DFT results

Lu-Co compound Lu2Co7 (R-3m, no. 166)
functional: DFT-r2SCAN
net magnetization: 0.99 T

C16H11F3N2O3 (P-1, no. 2)
functional: DFT-HSE06
calculated minimum vertical gap between the valence and conduction bands: 3.35 eV
calculated energy gap including spin-orbit interaction: 3.35 eV

CuHg2GaSe4 (I-42m)
functional: optB88-vdW
calculated band gap: 0.00 eV

Fe-Ni compound Fe3Ni5 (P2/m, no. 10)
functional: DFT-r2SCAN
density of electronic states g(E) within roughly 0.4 eV on either side of the Fermi level: 0.727 states/eV per atom
spin polarization P close to the Fermi level: -62.48 %
highest Γ-point phonon frequency of the simulation cell: 291.7 1/cm
maximum site-projected spin moment: 3.075 Bohr magnetons

BaSi6ON8 (Imm2, no. 44), C dopant on an O site
functional: DFT-HSE06
E(1-/2-) - E_VBM: 3.43 eV
E_CBM - E(1-/2-): 2.19 eV

Ag2ZnSnS4 (silver zinc tin sulfide) (I-42m, no. 121)
functional: r²SCAN with spin–orbit coupling
remark: The undoped crystal's own electrons and holes change the coefficient by 10 μV/K or more up to 10¹⁸ per cm³ at 600 K and up to 10¹⁹ at 900 K, and the second set's often at heavier doping and lower temperature too. Those values, of which some even have their sign reversed, hang on the gap, and on giving electrons and holes the same relaxation time. r2SCAN usually makes a gap too narrow. HSE06 gives these bands a gap of 1.34 eV
intrinsic conductivity per unit relaxation time (σ/τ) at T = 600 K: 0.0086 ×10¹⁸ per Ω m s
intrinsic conductivity per unit relaxation time (σ/τ) at T = 900 K: 0.14 ×10¹⁸ per Ω m s

Ge2Sb2Se5 (P-3m1, no. 164), (01-13) facet, terminated by GeSbSe2 over Se
functional: r²SCAN+rVV10
mean in-plane tensile surface stress: -0.2 N/m

Na3Zn2PdO6 (sodium zinc palladium oxide) (C2/m, no. 12)
functional: DFT-r2SCAN
net magnetization: 0.091 T
spin polarization at the Fermi level: -99 %

Mg-Ag compound Mg5Ag2 (Ibam, no. 72)
functional: DFT-r2SCAN
ρ × λ (worst axis): 12.7 ×10⁻¹⁶ Ω m²

Au-Zn compound AuZn2 (Pnma, no. 62)
functional: DFT-r2SCAN
reflectivity at 450 nm: 62 %
reflectivity at 550 nm: 58 %
reflectivity at 633 nm: 72 %
reflectivity at 650 nm: 73 %

NbCrB4 (P6/mmm)
functional: DFT-r2SCAN
shear elastic modulus: 208 GPa
modulus of elasticity: 490 GPa
ν: 0.17
mass density: 6.04 g/cm^3
bulk modulus under hydrostatic loading: 243 GPa
universal anisotropy: 0.38

KSbB2O6 (Cc, no. 9)
functional: DFT-r2SCAN
cell volume per atom: 12.3 Å³ per atom
expt.: volume = 12.15 Å³/atom (293 K, diffraction)

LaCeCu2O2Te2 (P4mm, no. 99)
functional: DFT-r2SCAN
electron density-of-states effective mass: 11 m₀
effective density of states at the conduction band edge at 300 K: 9.6e+20 cm^-3
energy of the next same-spin conduction band above the lowest conduction band: 0.00 eV
hole effective mass: 13 m₀
DOS effective mass m*_DOS (holes): 9.0 m₀
300 K effective density of valence-band states N_V: 6.8e+20 cm^-3

KTaO3/Ca0.5Ba0.5HfO3 heterojunction (substrate: Ca0.5Ba0.5HfO3(001))
functional: a dielectric-dependent hybrid with spin–orbit coupling
band offset VBM(first layer) − VBM(second layer): 0.436 eV
calculated energy gap of the first layer: 3.584 eV
calculated energy gap of the second layer: 6.051 eV

wurtzite AlSb (P63mc, no. 186), +1.5% equibiaxial strain in (0001), other strain components zero
functional: DFT-r2SCAN
average nearest-neighbor distance ⟨d_NN⟩: 2.701 Å
minimum first-shell coordination distance d_min of Sb: 2.701 Å
distance from antimony to the furthest atom in its first coordination sphere: 2.706 Å

Li2CdP4O12 (Pnma, no. 62)
functional: r²SCAN shifted to the HSE06 gap
n_a(589 nm): 1.62
real part of the refractive index for E ∥ b at 589 nm: 1.59
refractive index at 589 nm for light polarized along c: 1.60

Na2SrBe2F8 (sodium strontium beryllium fluoride) (R-3m, no. 166)
functional: DFT-HSE06
calculated band gap: 9.47 eV

Hg2Sb3Br (C2/c, no. 15)
functional: r²SCAN+rVV10
effective hole mass along a direction 10° from the a axis: 0.16 m₀
hole eff. mass (b direction): 0.40 m₀
effective hole mass along a direction tilted 10° from the normal to the a–b plane: 2.1 m₀

Ba2CaIrO6 (barium calcium iridium oxide) (Fm-3m, no. 225)
functional: DFT-r2SCAN
incompressibility: 122 GPa

Ba2Sr2BiSbO (I4mm, no. 107)
functional: r²SCAN and r²SCAN+rVV10
n (E ⊥ c): 2.908
index of refraction for c-polarized light: 2.686

defect chalcopyrite ZnAl2Se4
functional: DFT-PBEsol
minimum optical phonon frequency ω_min at the Γ point (imaginary modes negative): 79.69 1/cm
average κ_L at 300 K: 7.444 W/(m·K)
phonon thermal conductivity perpendicular to the c-axis at 300 K: 7.080 W/(m·K)
lattice thermal conductivity κ_L along c at 300 K: 8.174 W/(m·K)
mean phonon thermal conductivity κ_ph at 300 K, excluding phonon-isotope scattering: 7.695 W/(m·K)

bixbyite In2O3, Mn diffusing interstitially, q = +2, unpaired electrons: 5
functional: DFT-HSE06
remark: this method missed its lab check
energy barrier for migration in three dimensions: 0.78 eV

amorphous InGeAlOx (In:Ge:Al = 77:15:8)
functional: r²SCAN+rVV10
remark: a learned potential made the glass
ρ: 6.317 g/cm^3
modulus of elasticity: 104.765 GPa
mean coordination of the cations: 5.396
average bond distance: 2.092 Å
ΔE_f: -1.904 eV/atom

KLa2NbO6 (potassium lanthanum niobium oxide) (C2/m, no. 12), +1% (001) biaxial strain
functional: DFT-HSE06
calculated band gap: 5.30 eV